CsCl-type TiRu, conduction electrons
functional: HSE06 + spin-orbit coupling
Seebeck coefficient α for a doping density of 1e+18/cm³ at 300 K: 1 uV/K
Seebeck coefficient α for a doping density of 1e+19/cm³ at 300 K: 1 uV/K
Seebeck coefficient α for a doping density of 1e+20/cm³ at 300 K: 1 uV/K
Seebeck coefficient α for a doping density of 1e+21/cm³ at 300 K: 0 uV/K

CsHoCdTe3 (space group Cmcm), vacancy on the Cd sublattice, in the growth that favours it most
functional: r2SCAN+rVV10 with HSE06 band edges
E_form at the VBM (q = +2): 1.70 eV
E_form at the VBM (q = 0): 1.28 eV
E_form at the VBM (q = -1): 1.63 eV
E_form at the VBM (q = -2): 2.40 eV

zinc-blende copper monoiodide
functional: vdW-DF2
stiffness matrix element C33: 38.8 GPa
stiffness matrix element C44: 16.3 GPa
stiffness matrix element C66: 16.3 GPa
experiment: C44 18.2 GPa (sphalerite)

Na2UTiS4 (space group P2/m)
functional: r2SCAN shifted to the HSE06 gap
b-axis refractive index at 589 nm: 2.16
refractive index at 589 nm in a direction 10° from the a axis: 2.31
RI at 589 nm (close to the ab-plane normal): 2.51

InCrF3 (space group P-1)
functional: hybrid DFT (HSE06)
calculated E_g^dir: 2.11 eV

ordered Ge0.125Si0.875N2 (space group R-3)
functional: DFT (r2SCAN)
theoretical density: 4.59 g/cm³
energy relative to competing phases: 377 meV atom⁻¹
cohesion energy: 5.23 eV per atom

Cs2ThBr6 (space group Fm-3m)
functional: HLE16
average high-frequency dielectric constant: 2.507
zero-frequency electronic refractive index (directional average): 1.583
birefringence (n_e − n_o): 0.000

MgCu2Si2 (112) surface (space group I4/mmm)
functional: DFT-PBEsol
surface energy: 1.14 J/m²

GaSeBr7 (space group Pc)
functional: r2SCAN+rVV10
mean atomic volume: 33.4 A^3/atom
experiment: volume 33.69 Å³/atom (208 K, diffraction)

Nb2WSe6 (space group C2/m)
functional: r2SCAN+rVV10
DOS at the Fermi level (SOC included): 0.30 per eV per atom

Rb2Ba2NpO6 (space group C2/m)
functional: DFT (r2SCAN)
mean atomic volume: 22.1 A^3/atom

Ba2ScNpO6 (space group C2/m)
functional: DFT (r2SCAN)
calculated band-gap energy: 0.83 eV

SrPt (space group Cmcm)
functional: DFT (r2SCAN)
C11: 72.6 GPa
C12: 37.8 GPa
C13: 34.2 GPa
C22: 92.3 GPa
C23: 51.7 GPa
C33: 86.0 GPa

TaRuCo (space group P63/mmc), +3% uniaxial strain along [0001], other dimensions held
functional: MACE-MPA-0 (machine-learned potential)
lowest Γ-point phonon frequency excluding acoustic modes (imaginary reported as negative): 76.01 cm^-1

BaYbCu2P2 (space group P-3m1)
functional: DFT (r2SCAN)
magnitude of the spin contribution to the ytterbium magnetic moment in the presence of SOC: 0.14 μ_B

Hg2Zn5S7 (space group R3m)
functional: r2SCAN+rVV10
average electron effective mass: 0.17 m_0

VSbO4 (space group Pbcn)
functional: G0W0 from r2SCAN (with r2SCAN's spin-orbit coupling added)
calculated min. direct gap (G0W0, incl. SOC): 3.63 eV
calculated E_g,dir − E_g (G0W0+SOC): 0.00 eV

Zr2BiSb2 (space group P4/mbm)
functional: DFT (r2SCAN)
magnitude of the Bi quadrupole coupling constant: 788 MHz
frequency of the uppermost Bi NQR line: 131 MHz
V_zz(Sb): 5.30 ×10²¹ V/m²
asymmetry parameter of the electric field gradient at Sb: 0.37
magnitude of the Sb quadrupole coupling constant: 69.6 MHz
frequency of the uppermost Sb NQR line: 20.3 MHz

RhAsTe (space group P213)
functional: DFT (r2SCAN)
mean atomic volume: 19.9 A^3/atom

RbLiY2Se4 (space group Cmcm)
functional: r2SCAN+rVV10
average electron effective mass: 0.55 m_0

Y8As4Se3 (space group C2/m)
functional: r2SCAN+rVV10
plasma frequency ω_p: 3.01 eV
Fermi-surface rms average of v_F: 4.37 ×10⁵ m/s
interconnect figure of merit ρλ: 26.7 ×10⁻¹⁶ Ω m²
smallest principal plasma frequency: 2.82 eV
maximum plasma energy ħω_p: 3.16 eV
resistivity–mean free path product along the best axis: 24.2 ×10⁻¹⁶ Ω m²

SrMgSn (space group Pnma), neutral Mg vacancy, Mg-rich
functional: DFT (r2SCAN)
unrelaxed defect formation energy: 1.52 eV
variation of the total magnetic moment: 0.0 μ_B

ScPt7 (space group Fm-3m), elements: metals
functional: DFT (r2SCAN)
lowest E_f (antisite pair): 0.10 eV

EuV2PoO8 (space group I-4m2)
functional: hybrid DFT (HSE06)
remark: HSE06 closes the semilocal gap, though in our runs on magnetic salts it nearly always widened so narrow a gap, so its electrons may have settled in another state
calculated energy gap for one spin direction: 4.96 eV